| Compound | Space group | System | Method | Volume [Å³ per atom] | observed |
|---|---|---|---|---|---|
| Ga2AlNAs2 | I-4m2, #119 | - | r²SCAN | 18.5 | - |
| Tc2Be3Zn | P63/mmc | - | r²SCAN | 10.5 | - |
| AuICl | C2/c, #15 | - | r²SCAN | 35.7 | - |
| TiNF (titanium nitride fluoride) | I4_1md, #109 | - | r2SCAN+rVV10 | 12.3 | - |
| NbVO4F2 | P2_1, #4 | - | r²SCAN | 13.9 | - |
| BaSi (barium monosilicide) | Cmcm, #63 | - | GGA-PBE | 31.7 | volume 30.97 Å³/atom (diffraction) |
| BaNi2F6 | Pnma | - | r2SCAN+U | 13.9 | - |
| CsRb3F4 | Pm-3m | - | GGA-PBE | 25.5 | - |
| KInBr3 | R-3, #148 | - | optB86b-vdW | 36.0 | - |
| Y2Ru2I | R-3m, #166 | - | r²SCAN | 26.3 | - |
| CdInGaTe4 | I-4, #82 | - | GGA-PBEsol | 32.6 | - |
| Lu4B2O9 | P1, #1 | - | HSE | 12.1 | - |
| zinc-blende ZnTe | - | - | PBE+D3(BJ) | 28.6 | volume 28.08 Å³/atom (diffraction) |
| NaLiH2 | P4/mmm, #123 | - | MS2 | 11.0 | - |
| V2O3(OH) | Pm, #6 | - | r2SCAN+U+rVV10 | 9.0 | - |
| Hg2S | Pn-3m, #224 | - | optB88-vdW | 38.2 | - |
| Sc2AlN3 | I4/mmm, #139 | +1.5% uniaxial strain along [001] | PET-OMAD-S (machine-learned potential) | 10.4 | - |
| CSi5 | I-4m2, #119 | - | LDA | 15.9 | - |
| NiS (nickel sulphide) | P4_2/m, #84 | - | r²SCAN | 14.4 | NiS (R3m): volume 13.96 Å³/atom (diffraction) |
| RbMnS2 | C2/m, #12 | - | GGA-PBE | 22.4 | - |
| Ag3SbSe4 | Pmn2_1, #31 | - | r2SCAN+rVV10 | 26.1 | - |
| Zr5Sn4 | P6_3/mcm, #193 | - | r²SCAN | 22.3 | - |
| beta-cristobalite-type GeO2 | I-42d | - | GGA-PBEsol | 16.1 | GeO2 (P42/mnm): volume 9.26 Å³/atom (diffraction) |
| CaFe2F6 | P-31m, #162 | - | r²SCAN | 13.4 | - |